First-principles data

We ran r²SCAN on NiAuIn4 in P4/mmm and found that its reflectance at a wavelength of 450 nm is 73 %, its reflectance at a wavelength of 550 nm is 59 %, its reflectance at a wavelength of 633 nm is 53 % and its reflectance at a wavelength of 650 nm is 53 %.
We ran r²SCAN+rVV10 on a (100) slab of cesium monoantimonide (CsSb) in #14 and found that its surface energy σ is 0.18 J/m².
When half-Heusler titanium cobalt antimonide (-2% strain applied along the [110] axis) is calculated with PBEsol, the strain energy is 4.202 meV/atom and the uniaxial tensile stress (negative in compression) is -4.088 GPa.
When CeMg2H7 in #92 is calculated with r²SCAN, the average electron effective mass is 15.00 m0.
When a (0001) slab of molybdenum ditelluride (MoTe2) in #187 (Te termination above Mo, from the bulk band edges) is calculated with HSE06, the E_vac − E_CBM is 3.74 eV. Measurements on MoTe2 (P63/mmc) find a surface electron affinity of 4.14 eV (film, 5.6 nm, UPS valence edge combined with the Tauc gap).
We ran r²SCAN+rVV10 on RbCaAs in #129 and found that its energy separation between the two highest valence bands is 0.00 eV.
When magnesium thioaluminate (MgAl2S4) in #82 is calculated with HSE06+BSE, the BSE refractive index at 589 nm is 2.319.
We ran r²SCAN+rVV10 on ZrP2O6F2 in #164 and found that its strain ε of the layer when freed from the bulk is -0.3 %, its basal spacing of the crystal is 5.69 angstrom and its shortest interlayer contact is 3.07 angstrom.
When C22H22Cl2S2 in P-1 is calculated with r²SCAN+rVV10 shifted to the HSE06 gap, the zero-frequency electronic refractive index is 1.91, the ε_inf is 3.67, the refractive index n (λ = 589 nm) is 2.01, the double refraction at long wavelengths is 0.538, the Δn at 589 nm is 0.695 and the Abbe value is 10.
When CaSc2Ga6 in Immm is calculated with r²SCAN, the density of states at the Fermi level is 0.23 per eV per atom.
We ran r²SCAN on TaNbB3 in #63 (remark: metallic, and in good metals electrons carry most of the heat) and found that its ratio of bulk modulus to shear modulus is 1.32, its speed of sound (longitudinal) is 7.71 km s⁻¹, its S-wave velocity VS is 4.74 km s⁻¹, its Debye-averaged speed of sound is 5.23 km s⁻¹, its T_Debye is 722 K and its theoretical minimum κL is 2.1 W m-1 K-1.
We ran r²SCAN+U on Sr2YCr3O8 in #123 and found that its saturation magnetisation μ_0M_s is 0.23 T and its spin polarisation P(EF) is -61 %.